As measured, NbAs (tetragonal, I41md) has a bulk modulus of 180 GPa (high-pressure XRD).
Q: What does DFT-PBEsol give for NbAs (niobium arsenide) in No. 194?
A: The bulk modulus is 163 GPa.

Task: estimate the DFT-PBE result for LiSbO<sub>3</sub> (lithium antimonate) in No. 161.
Answer: density 5.50 g/cm³, energy above competing phases 38 meV/atom and cohesive energy 4.35 eV/atom

Task: estimate the DFT-PBEsol result for Ti<sub>2</sub>NbN<sub>3</sub> in No. 139 (biaxially strained by +1.2% in the (001) plane).
Answer: lattice constant a 3.060 Å, lattice constant c 12.72 Å, density 6.430 g/cm³, mean distance to the nearest neighbour 2.090 Å, shortest distance from Nb to its first shell of neighbours 2.158 Å and longest distance from Nb to its first shell of neighbours 2.164 Å

Task: estimate the r2SCAN, averaged at 300 K result for Tl<sub>2</sub>Mn<sub>2</sub>ThSe<sub>5</sub> in No. 12.
Answer: mean hole mass 0.71 mₑ

Q: What does DFT-r2SCAN give for Ba<sub>2</sub>AcNb<sub>7</sub>O<sub>17</sub> in No. 10?
A: The volume is 13.7 Å³ per atom.

Q: What does DFT-r2SCAN give for SrLaFe<sub>2</sub>N<sub>3</sub> in No. 5?
A: The formation energy is -0.86 eV per atom.

Task: estimate the DFT-r2SCAN result for β-RbCuC<sub>2</sub>.
Answer: magnetic moment 0.00 μB per atom

Task: estimate the revPBE+D3(BJ) result for w-BN in P63mc (+2% biaxial strain in the (10-10) plane).
Answer: lowest optical phonon at the zone centre (negative if imaginary) 474.4 cm⁻¹

Task: estimate the DFT-PBEsol result for B2 IrAl in Pm-3m.
Answer: mean Fermi velocity 4.601 10⁵ m/s, Drude plasma energy (mean over directions) 4.367 eV and resistivity times mean free path, ρλ (mean over directions) 23.18 10⁻¹⁶ Ω m²

Task: estimate the DFT-r2SCAN result for Cu<sub>4</sub>Mn<sub>5</sub>F<sub>18</sub> in No. 5.
Answer: formation energy -2.40 eV per atom

Task: estimate the DFT-r2SCAN result for Cu<sub>2</sub>RhPt in No. 139.
Answer: density of states within about 0.2 eV of the Fermi level 1.439 states/eV per atom, mean Fermi velocity 2.508 10⁵ m/s, shear modulus (Hill average) 56.95 GPa, Young's modulus (Hill average) 156.8 GPa, elastic constant C11 279.1 GPa and elastic constant C12 181.0 GPa

Task: estimate the DFT-r2SCAN result for Au<sub>3</sub>TlSi in No. 221.
Answer: magnetic moment 0.00 μB per atom

Q: What does DFT-r2SCAN give for HgHfCl<sub>4</sub> in No. 15?
A: The density-of-states mass of the electrons is 5.49 mₑ, the electron mass in the lightest direction in r2SCAN is 2.30 mₑ, the electron mass in the heaviest direction is 7.10 mₑ, the electrons' distance to the next band at their edge is 0.00 eV, the density-of-states mass of the holes is 4.33 mₑ and the hole mass in the lightest direction is 0.48 mₑ.

Q: What does r2SCAN+rVV10 give for Ba3Os2O7 in I4/mmm (remark: the magnetic order is undecided)?
A: The largest atomic moment is 0.94 μB, the magnetisation is 0.27 T, the size of the spin polarisation at Fermi level is 74 % and the lead of parallel spins over the best other order is 0.0 meV per magnetic atom.

Task: estimate the DFT-HSE06 result for TlCaBr<sub>3</sub> (thallium calcium bromide) in No. 63.
Answer: calculated band gap 4.52 eV

Q: What does DFT-r2SCAN give for La2NiRuO6 in P21/c?
A: The density is 7.23 g/cm³, the energy above competing phases is -24 meV/atom and the cohesive energy is 6.10 eV/atom.